Simulation summary

cubic K2NiFe(CN)6 (Fm-3m, #225) | r2SCAN and HSE06 (remark: has imaginary modes) | electronic part of the relative permittivity (εel) 2.77 | optical refractive index 1.66 | Δn 0.000 | electronic zero-frequency reflectivity R(0) 0.062 | high-frequency polarizability α∞ 23.2 Å³ per formula unit | maximum polar-mode LO frequency ωLO 2158 cm⁻¹
monoclinic Ca3Ga2N4 (C2/c, #15) | r2SCAN | electronic part of the relative permittivity (εel) 5.68 | ionic part of the relative permittivity 12.9 | optical refractive index 2.38 | Δn 0.094 | electronic zero-frequency reflectivity R(0) 0.167 | high-frequency polarizability α∞ 17.9 Å³ per formula unit
HgIn2Se4 (I-4) | r2SCAN and r2SCAN+rVV10 | electronic part of the relative permittivity (εel) 7.70 | ionic part of the relative permittivity 4.94 | optical refractive index 2.78 | Δn 0.036 | electronic zero-frequency reflectivity R(0) 0.221 | high-frequency polarizability α∞ 33.0 Å³ per formula unit
tetragonal Tl6SI4 (P4/mnc, #128) | r2SCAN and r2SCAN+rVV10 | electronic part of the relative permittivity (εel) 6.66 | ionic part of the relative permittivity 11.0 | optical refractive index 2.58 | Δn 0.080 | electronic zero-frequency reflectivity R(0) 0.195 | high-frequency polarizability α∞ 62.6 Å³ per formula unit
rhombohedral GdScO3 (R-3, #148) | r2SCAN and HSE06 | electronic part of the relative permittivity (εel) 3.99 | ionic part of the relative permittivity 14.3 | optical refractive index 2.00 | Δn 0.055 | electronic zero-frequency reflectivity R(0) 0.111 | high-frequency polarizability α∞ 7.96 Å³ per formula unit [measured: GdScO3 (Pnma): refractive index 2.17 (film, ellipsometry at 400 nm)]
tetragonal Zn5In2S8 (I-4m2, #119) | HSE06 | electronic part of the relative permittivity (εel) 5.28 | optical refractive index 2.30 | Δn 0.007 | electronic zero-frequency reflectivity R(0) 0.155 | high-frequency polarizability α∞ 45.5 Å³ per formula unit
Sc2O2Se (P63/mmc) | r2SCAN | electronic part of the relative permittivity (εel) 6.43 | ionic part of the relative permittivity 11.0 | optical refractive index 2.54 | Δn 0.009 | electronic zero-frequency reflectivity R(0) 0.189 | high-frequency polarizability α∞ 11.0 Å³ per formula unit
monoclinic CdCN3H6I3 (Cc, #9) | HSE06 | electronic part of the relative permittivity (εel) 3.30 | optical refractive index 1.82 | Δn 0.092 | electronic zero-frequency reflectivity R(0) 0.084 | high-frequency polarizability α∞ 26.9 Å³ per formula unit
Li5Pt2H9 (I4/mcm) | r2SCAN | electronic part of the relative permittivity (εel) 4.99 | ionic part of the relative permittivity 16.5 | optical refractive index 2.23 | Δn 0.153 | electronic zero-frequency reflectivity R(0) 0.146 | high-frequency polarizability α∞ 19.9 Å³ per formula unit
BiSbF8 (P21/m) | HSE06 | electronic part of the relative permittivity (εel) 2.43 | optical refractive index 1.56 | Δn 0.073 | electronic zero-frequency reflectivity R(0) 0.047 | high-frequency polarizability α∞ 11.0 Å³ per formula unit
triclinic CuZn3InS5 (P1, #1) | r2SCAN | electronic part of the relative permittivity (εel) 6.23 | ionic part of the relative permittivity 2.93 | optical refractive index 2.50 | Δn 0.044 | electronic zero-frequency reflectivity R(0) 0.183 | high-frequency polarizability α∞ 30.7 Å³ per formula unit
witherite (BaCO3) (Pnma) | HSE06 | electronic part of the relative permittivity (εel) 2.62 | optical refractive index 1.62 | Δn 0.146 | electronic zero-frequency reflectivity R(0) 0.056 | high-frequency polarizability α∞ 6.38 Å³ per formula unit [measured: refractive index 1.62 (aragonite type, average over the principal directions), size of the birefringence 0.148 (witherite, single crystal, at 589 nm)]